- K2CdFeCl6 (space group P-1, No. 2): r²SCAN+U+rVV10 atomic volume 24.8 A^3/atom
- TlAgRe2O8 (space group C2/m, No. 12): r²SCAN+rVV10 shifted to the HSE06 gap refractive index extrapolated to infinite wavelength 2.06, optical dielectric constant 4.24, n(589 nm) 2.12, birefringence in the long-wavelength limit 0.063, optical birefringence at 589 nm 0.078, Abbe coefficient 25
- Cs4Pm3YS8 (space group R-3m, No. 166): r²SCAN+rVV10 shifted to the HSE06 gap refractive index extrapolated to infinite wavelength 2.18, optical dielectric constant 4.75, n(589 nm) 2.29, birefringence in the long-wavelength limit 0.068, optical birefringence at 589 nm 0.087, Abbe coefficient 14
- ScOI (space group C2/m): r²SCAN+D3(BJ) cell length a 19.36 Å, cell length b 3.852 Å, c lattice constant 7.192 Å, ρ_calc 4.662 g/cm^3, nearest-neighbor distance averaged over all atoms 2.404 Å, conventional-cell β 93.51 degrees [measured: a = 19.333, b = 3.861, c = 7.224 Å (on the paper's own axes)]